formula & space group & case & theory & remark & result & experiment \\
\hline
cubic TlYbF$_3$ & Pm$\bar{3}$m & - & DFT (PBEsol) & doubtful: two programs disagree under PBEsol & volume 16.3 Å³ per atom & - \\
monoclinic Ce$_2$CuAgO$_2$S$_2$ & P2$_1$/m & 2 + 2 superlattice & DFT (PBEsol) & - & magnetic moment 0.19 μB per atom & - \\
YSc2Rh & Immm & - & r2SCAN meta-GGA & - & resistivity times mean free path along worst axis 16.8 ×10⁻¹⁶ Ω m² & - \\
wurtzite MgSe & P6$_3$mc & holes & HSE06+SOC & - & Seebeck coefficient at 300 K (doping 1e+18 per cm³) 551 μV/K; Seebeck coefficient at 300 K (doping 1e+19 per cm³) 356 μV/K; Seebeck coefficient at 300 K (doping 1e+20 per cm³) 184 μV/K; Seebeck coefficient at 300 K (doping 1e+21 per cm³) 61 μV/K & - \\
orthorhombic ErCuS$_2$ & Pnma & at 300 K & r2SCAN meta-GGA & - & frequency below which heat is carried in 100 nm grains (50%) 45 cm-1; frequency below which heat is carried in 100 nm grains (90%) 124 cm-1 & - \\
molybdenum diselenide monolayer in contact with AuIn$_2$(111) & - & - & r2SCAN+rVV10 & - & unrelaxed work of separation 0.441 J/m²; spacing 2.887 Å; work function of the contact 4.205 eV; change of vacuum level on adding the sheet 0.260 eV & - \\
AgZn2AlTe4 & I-42m & neutral Zn vacancy, Zn-rich & r2SCAN+rVV10 & - & formation energy 2.27 eV & - \\
orthorhombic Zr$_{11}$Co$_4$Ga$_9$ & Cmmm & - & r2SCAN meta-GGA & - & volume 17.5 Å³ per atom & - \\
cubic Mg$_3$CdSe$_4$ & P$\bar{4}$3m & - & r2SCAN+rVV10 & - & electron effective mass 0.20 electron masses & - \\
cubic V$_3$Rh & Pm$\bar{3}$n & - & r2SCAN meta-GGA & - & phonon energy below which half of the resistivity at 77 K lies 22 meV & - \\
hexagonal PuIr$_3$B$_2$ & P6/mmm & +2.4% biaxial strain in the (0001) plane, other dimensions held & MGGAC & - & density of states within about 0.2 eV of the Fermi level 0.311 states/eV per atom; spin polarisation near the Fermi level 58.34 %; largest spin moment on one atom 5.308 μB & - \\
trigonal LaMg$_2$As$_2$ & P$\bar{3}$m1 & - & r2SCAN meta-GGA & - & volume 24.1 Å³ per atom & - \\
cubic Co$_4$MnSe$_8$ & F$\bar{4}$3m & - & r2SCAN meta-GGA & - & field gradient Vzz (Co) -0.62 ×10²¹ V/m²; field gradient's asymmetry (Co) 0.00; quadrupole coupling size (Co) 6.25 MHz; highest NQR line (Co) 1.34 MHz; field gradient Vzz (Mn) 0.00 ×10²¹ V/m² & - \\
orthorhombic Ba(OH)Cl & Pnma & holes & HSE06+SOC & - & highest power factor over relaxation time (300 K) 20 ×10¹⁰ W/(m K² s); highest power factor over relaxation time (600 K) 30 ×10¹⁰ W/(m K² s); highest power factor over relaxation time (900 K) 31 ×10¹⁰ W/(m K² s) & - \\
eta2-CuAl & C2/m & dilute Au solute & r2SCAN meta-GGA & it replaces Cu; with a chemical potential of -0.32 eV for the replaced atom & heat of solution from its element -0.54 eV & - \\
BaGeSe3 & C2/m & - & HSE06 hybrid DFT & - & theoretical least direct gap 2.15 eV; theoretical band gap with spin-orbit coupling 2.10 eV & - \\
orthorhombic CsSCN & Pnma & point defect H$_\text{i}$ & DD-RSH-CAM & - & transition level above valence band (+1/0) 3.79 eV; transition level below conduction band (+1/0) 3.52 eV; transition level above valence band (0/-1) 4.08 eV; transition level below conduction band (0/-1) 3.23 eV & - \\
monoclinic Eu$_3$P$_3$N$_7$ & P2/c & - & r2SCAN meta-GGA & - & other spins edge below the valence band top 2.78 eV; other spins edge above the conduction band bottom 0.62 eV & - \\
tetragonal CaY$_2$Al$_2$ & P4/mbm & - & r2SCAN meta-GGA & - & nearest neighbours (Al–Al) 2.74 Å; nearest neighbours (Y–Al) 3.13 Å; nearest neighbours (Ca–Al) 3.34 Å & - \\
tetragonal NaYTe$_4$O$_{10}$ & P4$_2$/nbc & - & revTPSS & - & lattice constant a 9.031 Å; lattice constant c 13.406 Å & a = 8.934, c = 13.485 Å (298 K, diffraction) \\
triclinic LuSe$_2$Br$_2$ & P$\bar{1}$ & - & r2SCAN+rVV10 shifted to the HSE06 gap & - & theoretical onset above band gap 0.16 eV; onset of direct absorption at 10 per μm 2.17 eV; direct absorption at 589 nm 0.00 per μm; efficiency of an ideal solar cell 0.5 μm thick by direct absorption 13.9 % & - \\
Ag4CdSi2S7 & Cc & electrons & r2SCAN+SOC & - & Seebeck coefficient at 300 K (doping 1e+18 per cm³) -311 μV/K; Seebeck coefficient at 300 K (doping 1e+19 per cm³) -134 μV/K; Seebeck coefficient at 300 K (doping 1e+20 per cm³) -36 μV/K & - \\
monoclinic C$_2$Cl$_3$N & P2$_1$/c & at 1.5 GPa & rVV10 & - & hole mass (harmonic mean over directions) 2.861 m_e & - \\
cubic Ba$_2$MnPoO$_6$ & Fm$\bar{3}$m & - & r2SCAN meta-GGA & - & mean spins with what they induce (Mn) 3.03 μB & - \\
orthorhombic CsScAmSe$_5$ & Cmcm & - & r2SCAN+rVV10 & - & nearest neighbours (Se–Se) 2.33 Å; nearest neighbours (Sc–Se) 2.68 Å; nearest neighbours (Am–Se) 2.89 Å; nearest neighbours (Cs–Se) 3.60 Å & - \\
double perovskite Ba$_2$ScTaO$_6$ & - & - & r2SCAN shifted to the HSE06 gap & - & onset of direct absorption at 10 per μm 5.35 eV; direct absorption at 589 nm 0.00 per μm; efficiency of an ideal solar cell 0.5 μm thick by direct absorption 0.0 % & - \\
KBiF6 & R-3 & - & HISS & without LO-TO splitting & highest zone-center phonon 609 cm⁻¹ & - \\
Y4GeBi2 & I-42d & - & r2SCAN+rVV10 & - & field gradient Vzz (Bi) -18.2 ×10²¹ V/m²; field gradient's asymmetry (Bi) 0.92; quadrupole coupling size (Bi) 186 MHz; highest NQR line (Bi) 28.7 MHz & - \\
monoclinic Sn$_2$P$_2$S$_6$ & Pc & - & r2SCAN meta-GGA & - & elastic constant (C11) 45.5 GPa; elastic constant (C12) 7.4 GPa; elastic constant (C13) 8.9 GPa; elastic constant (C22) 23.9 GPa; elastic constant (C23) 11.0 GPa; elastic constant (C33) 19.7 GPa & - \\
amorphous B$_4$H (ρ = 1.748 g/cm³) & - & - & r2SCAN+rVV10 & a learned potential made the glass; the alloy has partly unmixed & pressure -1.8 GPa & - \\
isokite (CaMg(PO$_4$)F) & - & electrons & r2SCAN+SOC & - & highest power factor over relaxation time (300 K) 3.0 ×10¹⁰ W/(m K² s); highest power factor over relaxation time (600 K) 8.2 ×10¹⁰ W/(m K² s); highest power factor over relaxation time (900 K) 15 ×10¹⁰ W/(m K² s) & - \\
nickel monoaluminide (110)/BaO-terminated cubic perovskite-type barium zirconate (001) & - & - & r2SCAN+rVV10 with HSE06 band edges & - & electron barrier 1.60 eV & - \\